Computed values

| Formula | Symmetry | Case | Theory | Remark | Result | measured |
|---|---|---|---|---|---|---|
| β-RuP$_{4}$ | No. 2 | - | rVV10 | - | lattice parameter a 4.796 angstrom; lattice constant b 7.268 angstrom; lattice constant c 7.655 angstrom; unit-cell parameter α 111.08 degrees; unit cell parameter beta 90.37 degrees; lattice angle γ 100.52 degrees | a = 4.713 Å (diffraction, on the paper's own axes) |
| Nb$_{8}$TiHf | No. 65 | - | GGA-PBEsol | - | mean atomic volume 17.7 Å³/atom | - |
| cubic Y2O3 | Ia-3 | Si on Y's site next to Si on Y's site | HSE | the host may rearrange around Si_Y–Si_Y(0); the host may rearrange around Si_Y–Si_Y(-2) | transition level ε(0/2−) measured from the VBM 4.86 eV; transition level ε(0/2−) measured down from the CBM 0.80 eV | - |
| Sc$_{2}$MgS$_{4}$ | No. 166 | keeping the MgAl$_{2}$S$_{4}$ lattice | r2SCAN+rVV10 | - | calculated minimum direct energy gap 2.157 eV | unstrained Sc2MgS4 (Fd-3m): band gap 3.0 eV (powder, 300 K, optical) |
| Pd3Bi2S2 | C2/m | - | r²SCAN | - | V$_{zz}$(S) -0.85 ×10²¹ V/m²; S quadrupolar asymmetry parameter η$_{Q}$ 0.80; S NQCC (absolute value) 1.42 MHz; highest-frequency S NQR line 0.784 MHz | - |
| Nb6PtAu | Pm-3 | - | LDA | - | electronic density of states near the Fermi level (within about 0.4 eV) 1.064 states/eV per atom; alloy formation enthalpy from the Pm$\bar{3}$n parent compounds Nb$_{3}$Pt and Nb$_{3}$Au -4.282 meV per atom | - |
| Ca3PtAl3Sn2 | P-62m | - | r²SCAN | - | mean atomic volume 22.5 Å³/atom | - |
| Ga$_{3}$Co$_{4}$Ge | No. 123 | uniaxial [110] strain of +1% | HSE12s | - | magnetization M 0.96 Bohr magnetons per atom | - |
| Al$_{3}$Ni$_{2}$Fe | No. 164 | - | r²SCAN | - | magnetization M 0.00 Bohr magnetons per atom | - |
| In2GeSe4 | C2/m | (100) surface | HSE06, as a correction to r2SCAN+rVV10 | - | surface ionisation energy calculated with HSE06 4.93 eV; HSE06 electron affinity of the most stable surface 4.42 eV | - |
| CuInSiS4 | I-4 | Tm on In's site, in the growth that favours it most | r2SCAN with HSE06 band edges | - | formation energy ΔE$_{f}$ with the Fermi level at the center of the bandgap 0.95 eV | - |
| GaCo$_{5}$Y$_{5}$ | No. 63 | (001) slab, YCo termination above Y and, on the other side, YCo termination above YCo and Y | r²SCAN | - | γ$_{avg}$ 1.34 J/m²; mean surface stress (f$_{xx}$ + f$_{yy}$)/2 (tension positive) 1.4 N/m | - |
| CdBaO$_{2}$ | No. 123 | - | r2SCAN+rVV10 | - | ΔH$_{f}$ -1.85 eV atom⁻¹ | - |
| Ta6Mo5Pt | Immm | - | r²SCAN | - | magnetization M 0.00 Bohr magnetons per atom | - |
| Ni$_{6}$LaNaO$_{8}$ | No. 148 | - | r²SCAN | - | maximum atom-resolved spin moment 0.090 μB | - |
| FeSc$_{2}$Si$_{2}$ | No. 12 | (20$\bar{1}$) slab | r²SCAN | - | surface energy per unit area 1.28 J/m² | - |
| Cs$_{2}$SiSe$_{4}$ | No. 12 | at 300 kelvin | r2SCAN+rVV10 | - | lattice thermal conductivity along the a axis within a single 100 nm grain 0.44 W/(m·K); phonon thermal conductivity in the b direction inside one 100 nm grain 0.52 W/(m·K); κ$_{L}$ along c in a single 100 nm grain 0.39 W/(m·K) | - |
| NASICON-type CdZr$_{4}$P$_{6}$O$_{24}$ | - | CB electrons | HSE06 + SOC | The electrons are so heavy that they may hop rather than move in bands, which the calculation assumes | thermopower at 300 K for a doping level of 1e+18 cm⁻³ -725 uV/K; thermopower at 300 K for a doping level of 1e+19 cm⁻³ -526 uV/K; thermopower at 300 K for a doping level of 1e+20 cm⁻³ -326 uV/K; thermopower at 300 K for a doping level of 1e+21 cm⁻³ -105 uV/K | - |
| Hf$_{6}$C$_{5}$ | No. 12 | - | r²SCAN | - | calculated E$_{gap}$ with SO coupling 0.00 eV | - |
| Sn$_{3}$Li$_{3}$S$_{8}$ | No. 166 | - | r2SCAN+rVV10 | - | plasma frequency ω$_{p}$ along a 0.77 eV; b-axis plasma frequency 0.77 eV; plasma frequency ω$_{p}$ along c 1.40 eV; ω$_{p}$ (maximum over directions) 1.40 eV | - |
| AlBaSiH | No. 156 | - | r2SCAN shifted to the HSE06 gap | - | refractive index perpendicular to the c axis at 589 nm 4.44; index of refraction along c at a wavelength of 589 nm 3.71 | - |
| AuTa$_{14}$S$_{2}$ | No. 148 | - | r²SCAN | - | worst-axis ρ$_{0λ}$ 27.2 ×10⁻¹⁶ Ω m² | - |
| CaLaCuS3 | Pnma | - | r2SCAN shifted to the HSE06 gap | - | index of refraction along a at a wavelength of 589 nm 2.83; index of refraction along b at a wavelength of 589 nm 2.80; index of refraction along c at a wavelength of 589 nm 2.93 | - |
| PdMgTeO$_{6}$ | No. 150 | - | r²SCAN | - | mean atomic volume 10.9 Å³/atom | - |